In the laboratory, CeO2 (fluorite, Fm-3m, Z = 4, 0 K, quoted experiment) shows a unit cell volume of 157 Å³.

According to lab measurements, C4H4BN5 (I41/a, Z = 4, 293 K, diffraction) has a unit cell volume of 750 Å³.